DFT results

r2SCAN predicts that Sr₆Pt₁₁Sn₁₂ (Ibam, orthorhombic) has a states at the Fermi level per eV per atom of its element (Sr 4d) of 0.39, a states at the Fermi level per eV per atom of its element (Pt 5d) of 0.23, a states at the Fermi level per eV per atom of its element (Sn 5s) of 0.049 and a states at the Fermi level per eV per atom of its element (Sn 5p) of 0.44.
LDA predicts that Cd₇S₄Se₃ (R3m, rhombohedral) has a formation energy of -0.60 eV per atom.
HSE06 predicts that Te-site N (N(Te)) in Cd₃BeTe₄ (P4̄3m, cubic) has a transition level above valence band (0/-1) of 0.13 eV and a transition level below conduction band (0/-1) of 1.97 eV.
r2SCAN+rVV10 predicts that ordered BaTe₀.₂Se₀.₈ (Immm, orthorhombic) (at a temperature of 600 K) has a lattice thermal conductivity of 2.3 W/(m K), an isotopically pure lattice thermal conductivity of 2.3 W/(m K), a lattice thermal conductivity in 100 nm grains of 1.8 W/(m K), a lattice thermal diffusivity of 2.1 mm²/s, an isochoric heat capacity of 1.10 MJ/(m³ K) and a heat capacity weighted anharmonic linewidth percent of frequency of 3.2.
r2SCAN gives a Ti₂AlC/AlSb(110) Schottky contact an interface energy of 0.976 J/m².
r2SCAN+D3(BJ)-ATM predicts that HgZn₃SeTe₃ (Pmm2, orthorhombic) has a calculated smallest direct gap of 0.869 eV.
r2SCAN predicts that Zr₉Re₄P (P6₃/mmc, hexagonal) has a magnetisation of 0.029 T and a spin polarisation at Fermi level of 3 %.
HSE06 predicts that ScTiCu4Al2 (Fddd) has a density of states within about 0.4 eV of the Fermi level of 0.249 states/eV per atom.
HSE06+SOC gives holes in Sr2InTaO6 (I4/m) a Seebeck coefficient at 600 K (doping 1e+18 per cm³) of 849 μV/K, a Seebeck coefficient at 600 K (doping 1e+19 per cm³) of 651 μV/K, a Seebeck coefficient at 600 K (doping 1e+20 per cm³) of 453 μV/K and a Seebeck coefficient at 600 K (doping 1e+21 per cm³) of 256 μV/K.
r2SCAN+rVV10 gives Hg₈GaGe₂AsTe₁₆ (P4̄, tetragonal) a bulk modulus of 33 GPa.
r2SCAN predicts that Ni₂Sc₃B₂N₃ (I4/mmm, tetragonal) has an absorption of a small sphere in water (400 to 700 nm) of 13 μm²/μm³ and an absorption of a small sphere in water (700 to 1350 nm) of 14 μm²/μm³.
r2SCAN predicts that Zr₃ZnN (Cmcm, orthorhombic) has a resistivity at 300 K of a square wire 8 nm wide in r2SCAN, with any correction for spin-orbit coupling of 35.7 μΩ cm, a Drude lifetime of the electrons at 300 K in r2SCAN, with any correction for spin-orbit coupling of 7.9 fs, a phonon-limited resistivity at 77 K by Ziman's formula in r2SCAN, with any correction for spin-orbit coupling of 8.33 μΩ cm, a plasma energy in r2SCAN, with any correction for spin-orbit coupling of 3.29 eV, a rise of the phonon-limited resistivity with temperature at 300 K in r2SCAN, with any correction for spin-orbit coupling of 0.374 % per K and a ratio of the highest to the lowest resistivity by direction of 5.74.
r2SCAN with HSE06 band edges predicts that a Sr/GaSb(001) Schottky contact (remark: this method failed a lab check: a barrier's change between two contacts on one III–V crystal; this method failed a lab check: a barrier's change between two nitrides or other such compounds on Si or Ge) has an electron barrier of -0.15 eV and a hole barrier of 0.69 eV.
r2SCAN with HSE06 band edges predicts that F on N's site in Y(CN2)F (P21/m) (site 2e at 0.14 0.25 0.88, in equilibrium with the phases into which the crystal would decompose) (remark: further charges may be stable) has a formation energy with Fermi level at valence band top (charge +2) of 0.27 eV, a formation energy with Fermi level at valence band top (charge +1) of 2.02 eV and a formation energy with Fermi level at valence band top (charge 0) of 1.92 eV.
r2SCAN+SOC predicts that electrons in the conduction band of CuGaTe₂ (P3m1, trigonal) (remark: The undoped crystal's own electrons and holes change the coefficient by 10 μV/K or more up to 10²⁰ per cm³ at 300 K, up to 10²¹ at 600 K and up to 10²¹ at 900 K, and the second set's often at heavier doping and lower temperature too. Those values hang on the overlap, and on giving electrons and holes the same relaxation time. r2SCAN can close a real gap) has a Seebeck coefficient at 900 K (doping 1e+18 per cm³) of -80 μV/K, a Seebeck coefficient at 900 K (doping 1e+19 per cm³) of -81 μV/K, a Seebeck coefficient at 900 K (doping 1e+20 per cm³) of -89 μV/K and a Seebeck coefficient at 900 K (doping 1e+21 per cm³) of -105 μV/K.
r2SCAN predicts that VFeZn (P3m1, trigonal) has a plasma frequency of 3.97 eV, a rms Fermi velocity of 3.80 ×10⁵ m/s, a resistivity times mean free path of 12.8 ×10⁻¹⁶ Ω m², a lowest plasma frequency of 3.62 eV, a highest plasma frequency of 4.58 eV and a resistivity times mean free path along best axis of 10.5 ×10⁻¹⁶ Ω m².
an optimally tuned hybrid with spin-orbit coupling predicts that zinc-blende GaAs (F4̄3m, cubic) (geometry: r2SCAN) has a calculated band gap of 1.25 eV. When it is measured, the band gap is 1.4 eV (zincblende).
r2SCAN predicts that Zr3RhGa3 (Cmcm) has a nearest neighbours (Rh–Ga) of 2.48 Å, a nearest neighbours (Ga–Ga) of 2.49 Å and a nearest neighbours (Zr–Ga) of 2.75 Å.
r2SCAN+rVV10 with HSE06 band edges predicts that interstitial Bi (Biᵢ) in rhombohedral BiI₃ (remark: further charges may be stable) has a transition level above valence band (+3/-1) of 1.80 eV and a transition level below conduction band (+3/-1) of 1.28 eV.
PBEsol gives In-site vanadium in B1 InN (on 1 of 16 sublattice sites) a density of states within about 0.4 eV of the Fermi level of 0.149 states/eV per atom, a spin polarisation near the Fermi level of 86.13 %, a net spin moment of the cell of 1.914 μB and a largest spin moment on one atom of 1.643 μB.
revTPSS predicts that Heusler Ni₂NbAl has a lattice constant a of 5.931 Å. In experiments on it, a = 5.976 Å (experimental value quoted from da Rocha et al.).
r2SCAN+rVV10 gives C6H5BrN2O2 (Pna21) a hole mass (along c) of 1.6 m_e.
r2SCAN gives Y₈Sc₂₃RuO₄₈ (P2, monoclinic) a volume of 12.6 Å³ per atom.
r2SCAN gives K2PO3F (Pnma) a bulk over shear modulus of 2.16, a longitudinal sound speed of 4.50 km/s, a transverse sound speed of 2.41 km/s, a mean sound speed of 2.69 km/s, a Debye temperature of 317 K and a minimum lattice thermal conductivity of 0.81 W/(m K).